DFT results

1. TiTa2C3 (Immm), (001) surface, ending in half a plane of TiC over TaC: r2SCAN meta-GGA direction-averaged surface stress (tensile positive) 1.3 N/m
2. hexagonal AcPd3Au2 (P6/mmm, no. 191): r2SCAN meta-GGA N(EF) with SOC 0.34 per eV per atom
3. triclinic Ca2TiSnSi2O10 (P-1, no. 2), point defect N_O, Wyckoff position 2i (0.1, 0.68, 0.87): r2SCAN with HSE06 band edges (remark: further charges may be stable) no-phonon line energy for electron trapping by the defect in charge state 0 2.92 eV, relaxation energy for electron capture in charge state 0 1.55 eV, ⟨ħω⟩ (e⁻ capture, initial q = 0) 64 meV, Huang–Rhys factor (lower bound) for electron capture in the 0 charge state 24.1, classical electron capture barrier for charge state 0 0.30 eV, photoluminescence peak energy for radiative recombination of a conduction-band electron with the defect in charge state 0 1.37 eV
4. orthorhombic ZnRuF7 (Imma, no. 74): r2SCAN+rVV10 maximum local magnetic moment 1.57 Bohr magnetons, saturation magnetization 0.00 T, energy by which FM order is favored over the best competing order -3 meV per magnetic atom
5. cubic gold(I) sulfide (Au2S) (Pn-3m, no. 224), (100) facet, top layer half a layer of Au, then S: r2SCAN meta-GGA energy of filled surface states above the top of the valence band 0.82 eV, E_CBM − ESS (lowest unoccupied surface state) 0.57 eV, direction-averaged surface stress (tensile positive) -0.2 N/m
6. monoclinic UTeO6 (P21/c, no. 14): r2SCAN meta-GGA enthalpy of formation -2.1 eV per atom
7. orthorhombic strontium orthosilicate (Sr2SiO4) (Fddd, no. 70): r2SCAN meta-GGA vibrational free energy at 50 K 70 meV atom⁻¹, vibrational free energy at 100 K 68 meV atom⁻¹, vibrational free energy at 200 K 57 meV atom⁻¹, vibrational free energy at 298 K 39 meV atom⁻¹, vibrational free energy at 600 K -52 meV atom⁻¹, vibrational free energy at 1000 K -227 meV atom⁻¹
8. orthorhombic Cr2SnTeO8 (Cmmm, no. 65), T/K = 600: r2SCAN+U lattice thermal conductivity along the a axis 14 W/(m K), κL along b 11 W/(m K), lattice thermal conductivity κl in the c direction 20 W/(m K)
9. BaPdGa (P4/nmm): r2SCAN+rVV10 enthalpy of formation -0.6 eV per atom
10. orthorhombic Co5Ni7 (Cmmm, no. 65): r2SCAN meta-GGA volume 11 Å³/atom
11. beta-ruthenium tetraphosphide (P-1, no. 2), point defect Si_P, 2i site at (0.21, 0.7, 0.88), under the growth conditions most favorable for the defect: r2SCAN with HSE06 band edges formation energy (charge 0, Fermi level at VBM) 1.61 eV, formation energy (charge -1, Fermi level at VBM) 1.75 eV
12. monoclinic ordered BeGeAs0.5P1.5 (C2, no. 5), point defect V_Be: r2SCAN with HSE06 band edges trap level Et − Ev (2-/-) 0.67 eV, trap depth Ec − Et (2-/-) 0.82 eV
13. Rb2CuBr3 (Pnma): r2SCAN+rVV10 mean net atomic charge of Rb from Bader analysis 0.84 e, mean net atomic charge of Cu from Bader analysis 0.50 e, mean net atomic charge of Br from Bader analysis -0.72 e
14. monoclinic Nb2NiS4 (C2/m, no. 12): r2SCAN meta-GGA Ni–S nearest-neighbor distance 2.39 Å, Nb–S nearest-neighbor distance 2.43 Å
15. trigonal LaH2I (P-3m1, no. 164), sheared by +3.6% between the [11-20] and [0001] axes: HSE06+D3 computed Eg 3.0 eV
16. Cs2PaI6 (Fm-3m): r2SCAN+rVV10 mean net atomic charge of Cs from Bader analysis 0.85 e, mean net atomic charge of Pa from Bader analysis 2.09 e, mean net atomic charge of I from Bader analysis -0.63 e
17. orthorhombic Zr4InN2 (Cmcm, no. 63), point defect V_Zr (q = 0) (3-fold site), 28 atoms per supercell: HSE12s near-Fermi-level density of states (DOS, window half-width ≈ 0.4 eV) 0.325 states/eV per atom
18. Au3AgZn2 (P4/mmm): MACE-MPA-0 (machine-learned potential) frequency of the lowest Γ-point optical mode (negative values denote imaginary frequencies) 46.49 cm^-1
19. rhombohedral Fe4Co8Al3Si (R-3m, no. 166): r2SCAN meta-GGA Fe 3d contribution to N(EF) in states per eV per Fe atom 0.071, Co 3d contribution to N(EF) in states per eV per Co atom 0.14, Al 3p contribution to N(EF) in states per eV per Al atom 0.20, Si 3p contribution to N(EF) in states per eV per Si atom 0.19
20. orthorhombic CsLa2AgSe4 (Cmcm, no. 63): r2SCAN+rVV10 mean net atomic charge of Cs from Bader analysis 0.78 e, mean net atomic charge of Ag from Bader analysis 0.18 e, mean net atomic charge of La from Bader analysis 1.85 e, mean net atomic charge of Se from Bader analysis -1.17 e
21. rhombohedral Mg4PdAg2 (R-3m, no. 166): r2SCAN+SOC near-Fermi-level density of states (DOS, window half-width ≈ 0.4 eV) 0.311 states/eV per atom
22. monoclinic Hf2PtCu (P21/m, no. 11): Meep, on r2SCAN wire-grid polarisation extinction ratio for 248 nm light 35.0 dB, WGP transmittance at 248 nm 44 %
23. tetragonal ZrNi2Si2 (I4/mmm, no. 139): r2SCAN meta-GGA volume 14 Å³/atom [measured: volume 13.61 Å³/atom (diffraction)]
24. monoclinic zirconia, Zr vacancy migration, -4 charge state: r2SCAN meta-GGA (remark: not checked against measurements) E_mig for one 3.44 Å hop (second-shortest jump length) 2.82 eV